Computed values

Zr2B2N [R-3m, #166]; r2SCAN meta-GGA; net magnetic moment 0.0 μB per atom
InAgMg2 [Fm-3m, #225]; r2SCAN meta-GGA; width of the hyperbolic range of photon energy 0.00 eV; lightness L* 91; least plasma energy over polarisations 7.48 eV
FeCr2Cl6 [Pnnm]; a test of r2SCAN+U's magnetic order (no splitting calculated); mean altermagnetic splitting in HSE06 0.000 eV
WTa [P4/nmm, #129], (4,4) superlattice; GGA-PBEsol; resistivity at 300 K 10 μΩ cm
SnGaBaH [P3m1, #156]; r2SCAN with spin-orbit coupling; share of the conduction edge's spins on one axis in r2SCAN 50 %; spin splitting at the conduction edge in r2SCAN 0.000 meV; spin splitting at the valence edge in r2SCAN 0.000 meV; split-off energy of the valence edge in r2SCAN 0.360 eV; Rashba coefficient of the conduction edge in r2SCAN 0.17 eV Å
ZnHgCdTe3 [Imm2, #44]; GLLB-SC; hole mass (harmonic mean over directions) 0.122 m_e
TiZrBa2O6 [P4mm, #99], initially P4mm; GGA-PBE; volume 14 Å³ per atom
Bi2SrLi4 [R-3m, #166]; GGA-PBE; density 5.11 g/cm³; cohesive energy 2.55 eV/atom
GaScN2 [P3m1, #156]; GGA-PBEsol; volume 13 Å³ per atom
LiK3I4 [R3m, #160]; r2SCAN+rVV10; volume 42 Å³ per atom
Pd2RbCs3C4 [Cm, #8]; PET-OMAD-S (machine-learned potential); volume 28 Å³ per atom
AuTe2I [Pmma, #51]; r2SCAN+rVV10; volume 34 Å³ per atom [lab value: volume = 30.24 Å³/atom (diffraction)]
zinc-blende ZnO, -1% (111) biaxial strain; PBE+D3(BJ); calculated smallest direct gap 0.697 eV [lab value: unstrained ZnO (zinc blende, F-43m): band gap = 3.27 eV]
InCa2AgSe4 [Cmmm, #65]; HSE06 hybrid DFT; calculated band gap 0.5 eV
FeNi4LiF12 [I41md, #109]; r2SCAN+U; volume 11 Å³ per atom
HfCs2I6 [Fm-3m, #225]; optB88-vdW; bulk modulus 13 GPa